Q: What does r2SCAN+rVV10 give for MoZnTeO$_{6}$ (space group P2$_{1}$2$_{1}$2, no. 18)?
A: The gap slope with pressure is -41.7 meV/GPa, the calculated gap slope with log volume is 2.66 eV, the calculated least direct gap slope with log volume is 2.68 eV and the hydrostatic bulk modulus is 63.8 GPa.

Q: What does r²SCAN give for AlAgS$_{2}$ (space group R3m, no. 160)?
A: The gap slope with pressure is 34.9 meV/GPa, the calculated gap slope with log volume is -2.88 eV, the calculated least direct gap slope with log volume is -2.75 eV and the hydrostatic bulk modulus is 82.6 GPa.

Q: What does r2SCAN+rVV10 give for C$_{26}$H$_{46}$O$_{4}$ (space group P-1, no. 2)?
A: The gap slope with pressure is -50.8 meV/GPa, the calculated gap slope with log volume is 0.62 eV, the calculated least direct gap slope with log volume is 0.38 eV and the hydrostatic bulk modulus is 12.3 GPa.

Q: What does r²SCAN give for V$_{2}$Pt$_{3}$S$_{8}$ (space group Pbam, no. 55)?
A: The gap slope with pressure is -41.9 meV/GPa, the calculated gap slope with log volume is 1.47 eV, the calculated least direct gap slope with log volume is 1.17 eV and the hydrostatic bulk modulus is 35.0 GPa.

Q: What does r²SCAN give for LaSiF$_{7}$ (space group P2$_{1}$/m, no. 11)?
A: The gap slope with pressure is 62.0 meV/GPa, the calculated gap slope with log volume is -4.99 eV, the calculated least direct gap slope with log volume is -4.99 eV and the hydrostatic bulk modulus is 80.5 GPa.

Task: estimate the r²SCAN result for Sr$_{3}$NaSbO$_{6}$ (space group R-3c, no. 167).
Answer: gap slope with pressure 64.3 meV/GPa, calculated gap slope with log volume -6.37 eV, calculated least direct gap slope with log volume -6.58 eV and hydrostatic bulk modulus 99.0 GPa

Task: estimate the r²SCAN result for RuThH$_{6}$ (space group R-3m, no. 166).
Answer: gap slope with pressure 3.6 meV/GPa, calculated gap slope with log volume -0.37 eV, calculated least direct gap slope with log volume -0.90 eV and hydrostatic bulk modulus 103 GPa

Task: estimate the r2SCAN+rVV10 result for Ge4TeSe3 (space group R3m).
Answer: gap slope with pressure -32.0 meV/GPa, calculated gap slope with log volume 1.01 eV, calculated least direct gap slope with log volume 1.03 eV and hydrostatic bulk modulus 31.6 GPa
When Ge4TeSe3 (alloy, P63mc) is measured, the bulk modulus is 20 GPa (synchrotron powder XRD in a diamond anvil cell).

Q: What does r2SCAN+rVV10 give for InGeSe (space group R-3m)?
A: The gap slope with pressure is 18.1 meV/GPa, the calculated gap slope with log volume is -0.59 eV, the calculated least direct gap slope with log volume is -0.59 eV and the hydrostatic bulk modulus is 32.6 GPa.

Task: estimate the r2SCAN+rVV10 result for 2H-VS$_{2}$.
Answer: gap slope with pressure -91.3 meV/GPa, calculated gap slope with log volume 3.23 eV, calculated least direct gap slope with log volume -0.87 eV, log moment slope with log volume 0.37 and hydrostatic bulk modulus 35.3 GPa

Q: What does r²SCAN give for Pb2In(PO4)(P2O7) (space group P21/c)?
A: The gap slope with pressure is 19.8 meV/GPa, the calculated gap slope with log volume is -1.09 eV and the hydrostatic bulk modulus is 55.1 GPa.

Task: estimate the r2SCAN+rVV10 result for H5As3O10 (space group P-1).
Answer: gap slope with pressure 40.9 meV/GPa, calculated gap slope with log volume -1.14 eV, calculated least direct gap slope with log volume -1.10 eV and hydrostatic bulk modulus 27.9 GPa

Task: estimate the r²SCAN result for laurionite-type PbOHI.
Answer: gap slope with pressure 50.0 meV/GPa, calculated gap slope with log volume -1.23 eV, calculated least direct gap slope with log volume -1.49 eV and hydrostatic bulk modulus 24.6 GPa

Task: estimate the r²SCAN result for Y(SeO3)F (space group P21/c).
Answer: gap slope with pressure -3.8 meV/GPa, calculated gap slope with log volume 0.25 eV, calculated least direct gap slope with log volume 0.36 eV and hydrostatic bulk modulus 66.3 GPa

Q: What does r²SCAN give for LiHSeO$_{3}$ (space group P2$_{1}$2$_{1}$2$_{1}$, no. 19)?
A: The gap slope with pressure is 23.0 meV/GPa, the calculated gap slope with log volume is -0.53 eV, the calculated least direct gap slope with log volume is -1.05 eV and the hydrostatic bulk modulus is 22.8 GPa.

Q: What does r2SCAN+rVV10 give for C$_{12}$H$_{24}$MnN$_{10}$O$_{10}$ (space group P-1, no. 2)?
A: The gap slope with pressure is -207 meV/GPa, the calculated gap slope with log volume is 3.33 eV, the calculated least direct gap slope with log volume is 3.30 eV, the log moment slope with log volume is 0.00 and the hydrostatic bulk modulus is 16.1 GPa.

Q: What does r2SCAN+rVV10 give for RbBaNbS4 (space group P21/m)?
A: The gap slope with pressure is -40.5 meV/GPa, the calculated gap slope with log volume is 0.71 eV, the calculated least direct gap slope with log volume is 0.17 eV and the hydrostatic bulk modulus is 17.5 GPa.

Q: What does r²SCAN give for Nb$_{3}$NaO$_{8}$ (space group Pmmn, no. 59)?
A: The gap slope with pressure is 14.0 meV/GPa, the calculated gap slope with log volume is -0.82 eV, the calculated least direct gap slope with log volume is -0.15 eV and the hydrostatic bulk modulus is 58.8 GPa.

Q: What does r²SCAN give for Y$_{2}$CaO$_{4}$ (space group Cmcm, no. 63)?
A: The gap slope with pressure is -14.2 meV/GPa, the calculated gap slope with log volume is 1.83 eV, the calculated least direct gap slope with log volume is 1.74 eV and the hydrostatic bulk modulus is 129 GPa.

Task: estimate the r²SCAN result for CaSeO$_{4}$ (space group Cmce, no. 64).
Answer: gap slope with pressure 36.4 meV/GPa, calculated gap slope with log volume -2.47 eV, calculated least direct gap slope with log volume -3.03 eV and hydrostatic bulk modulus 67.7 GPa

Task: estimate the r2SCAN+U result for MgTiWP$_{3}$O$_{12}$ (space group Cc, no. 9).
Answer: gap slope with pressure -7.4 meV/GPa, calculated gap slope with log volume 0.95 eV, calculated least direct gap slope with log volume 0.88 eV, log moment slope with log volume 0.12 and hydrostatic bulk modulus 128 GPa

Task: estimate the r2SCAN+U result for Fe$_{2}$Ba$_{2}$As$_{4}$O$_{11}$ (space group I4/mcm, no. 140).
Answer: gap slope with pressure 35.8 meV/GPa, calculated gap slope with log volume -2.10 eV, calculated least direct gap slope with log volume -2.01 eV, log moment slope with log volume 0.05 and hydrostatic bulk modulus 58.6 GPa

Task: estimate the r²SCAN result for Pm2O3 (space group C2/m) (remark: 4f levels left out).
Answer: gap slope with pressure 17.9 meV/GPa, calculated gap slope with log volume -2.38 eV and hydrostatic bulk modulus 133 GPa

Q: What does r²SCAN give for Ba$_{3}$RhB$_{3}$O$_{9}$ (space group R-3, no. 148)?
A: The gap slope with pressure is 27.0 meV/GPa, the calculated gap slope with log volume is -2.51 eV, the calculated least direct gap slope with log volume is -2.51 eV and the hydrostatic bulk modulus is 93.2 GPa.